First-principles data

* AgGa$_2$LiSe$_4$ [I-4]: MACE-MPA-0 (machine-learned potential) (remark: without LO-TO splitting) highest zone-center phonon 302 cm⁻¹
* amorphous Si77K23 oxide: r2SCAN+rVV10 (remark: a learned potential made the glass) mean Born charge (K) 1.16 e, mean Born charge (O) -1.60 e, mean Born charge (Si) 3.10 e
* tetragonal barium peroxide [I4/mmm], Hf-on-Ba substitution, substitution level 1/16: r2SCAN meta-GGA (remark: doubtful: the cells may differ in a second way, such as a distortion that only some of them made, so their differences needn't come from the stated change) mean distance from the doped site to its 10 nearest neighbours 2.527 Å
* SnTe (100) with a Pb (100) overlayer: r2SCAN+rVV10 (remark: this method failed a lab check: work of separation) work of separation 0.604 J/m²
* PrYbSe3 [Cmcm, no. 63], for T = 300 K: r2SCAN+rVV10 lattice thermal conductivity within one 100 nm grain (a) 2.5 W/(m K), lattice thermal conductivity within one 100 nm grain (b) 1.1 W/(m K), lattice thermal conductivity within one 100 nm grain (c) 1.4 W/(m K)
* MgPd7Sb2As2 [I4/mmm]: r2SCAN meta-GGA volume 19 Å³ per atom
* Sn2Se3 [P21/m]: r2SCAN+rVV10 volume 27 Å³ per atom
* La2TbTiO6 [Cmc21]: r2SCAN+U (remark: 4f levels left out) calculated band gap 1.0 eV
* AgPuRbSe$_3$ [Cmcm]: r2SCAN+rVV10 magnetic moment 0.0 μB per atom
* Nb$_2$Ta$_5$ [I4/mmm]: r2SCAN meta-GGA width of hyperbolic range 0.00 eV, mean interband ε2 from 800 to 2500 nm 11
* Sc$_3$Si$_8$Zr [Pmm2]: r2SCAN meta-GGA bulk modulus 101 GPa
* ordered Ba$_{0.5}$Sr$_{0.5}$MnO$_3$ [Fm-3m]: r2SCAN+U lowest optical vibration at Γ -77 cm⁻¹
* C$_{11}$H$_7$N [P2$_1$]: r2SCAN+rVV10 volume 10 Å³ per atom; vs observed: volume 10.20 Å³/atom (100 K, diffraction)
* Bi$_2$K$_2$S$_6$U [C2/m]: r2SCAN+rVV10 shifted to the HSE06 gap refractive index at 589 nm (perpendicular to the ab plane) 2.27, refractive index at 589 nm (along b) 2.57, refractive index at 589 nm (along a) 2.60
* PdBi [P63/mmc], (10-10) surface: r2SCAN meta-GGA surface energy 0.7 J/m²
* Br$_4$CaTl$_2$ [Pbam]: r2SCAN + SOC valence spin splitting 0.00 meV, valence spin splitting coefficient α 0.00 eV Å, conduction spin splitting 0.00 meV, conduction spin splitting coefficient α 0.00 eV Å